Within DFT-r2SCAN, RaAg2GeO4 [#23] is found to have a magnetic moment of 0.0 μB per atom. Paired Au-on-Ti and Ti-on-Au antisites in TiAu2 [#139] (charge: 0) was studied in DFT-r2SCAN, where its energy to exchange two nearby atoms equals 2.23 eV. Within DFT-r2SCAN, Ag3Sc(PO4)2 [#12] is found to have a density of 5.24 g/cm³. Zr2NiSi [#11] was studied in DFT-r2SCAN, where its phonon-limited resistivity at 300 K equals 59 μΩ cm. Within r2SCAN+SOC, holes in AuInO2 [R-3m] (remark: The undoped crystal's own electrons and holes change the coefficient by 10 μV/K or more up to 10¹⁸ per cm³ at 300 K, up to 10²⁰ at 600 K and up to 10²⁰ at 900 K, and the second set's often at heavier doping and lower temperature too. Those values hang on the gap, and on giving electrons and holes the same relaxation time. r2SCAN usually makes a gap too narrow. HSE06 gives these bands a gap of 0.95 eV) is found to have a Seebeck coefficient at 300 K (doping 1e+18 per cm³) of 331 μV/K, a Seebeck coefficient at 300 K (doping 1e+19 per cm³) of 441 μV/K, a Seebeck coefficient at 300 K (doping 1e+20 per cm³) of 258 μV/K and a Seebeck coefficient at 300 K (doping 1e+21 per cm³) of 113 μV/K. Within r2SCAN+rVV10, amorphous Si60C40 at 2.468 g/cm³ (remark: a learned potential made the glass) is found to have a pressure of -7.5 GPa. BaFe4InO7 [#4] was studied in r2SCAN+U, where its energy above hull equals 41 meV/atom and its density equals 5.59 g/cm³. Within DFT-r2SCAN, Li2HgGeO4 [I-42m] is found to have a calculated band gap of 1.5 eV. a (0001)-oriented rhombohedral samarium oxide fluoride surface (12.8 Å slab) was studied in DFT-PBEsol, where its magnetic moment equals 1.7 μB per atom. Within DFT-r2SCAN, a (0001)-oriented SrAg2S2 surface [#164] (Ag-terminated, with S beneath, from the bulk band edges) is found to have a surface ionization energy of 5.0 eV. Sc2Zr2N3 [#12] was studied in DFT-r2SCAN, where its electron phonon coupling lambda equals 0.32, its three lowest branches share of lambda equals 26 %, its superconducting temperature equals 0.00 K, its superconducting temperature anisotropic equals 0.15 K, its Sommerfeld coefficient with phonon enhancement equals 6.4 mJ/(K² mol of formula units) and its states of both spins at Fermi level equals 0.30 per eV per atom. Within DFT-r2SCAN, FePt5Ag2 [#139] is found to have a plasma frequency of 4.39 eV, a rms Fermi velocity of 4.99 ×10⁵ m/s, a resistivity times mean free path of 16.0 ×10⁻¹⁶ Ω m², a lowest plasma frequency of 3.81 eV, a highest plasma frequency of 4.65 eV and a resistivity times mean free path along best axis of 14.6 ×10⁻¹⁶ Ω m². An As vacancy (V_As) in zinc-blende gallium monoarsenide was studied in r2SCAN with HSE06 band edges, where its unpaired electrons (charge +1) equals 0.00, its unpaired electrons (charge 0) equals 1, its unpaired electrons (charge -1) equals 0.00 and its unpaired electrons (charge -3) equals 0.00. LaCeMg2Hg4 [#166] was studied in DFT-r2SCAN, where its states at Fermi level with spin-orbit coupling equals 0.52 per eV per atom. Within DFT-r2SCAN, BaSi2 [P4332] is found to have a bulk modulus of 57 GPa. Measurements on BaSi2 (Pnma) find a bulk modulus of 27.94 GPa (powder, high-pressure X-ray diffraction). Ba8IrF2 [#12] was studied in r2SCAN+rVV10, where its elastic constant (C11) equals 17.8 GPa, its elastic constant (C12) equals 11.9 GPa, its elastic constant (C13) equals 7.4 GPa, its elastic constant (C22) equals 16.6 GPa, its elastic constant (C23) equals 5.2 GPa and its elastic constant (C33) equals 23.7 GPa.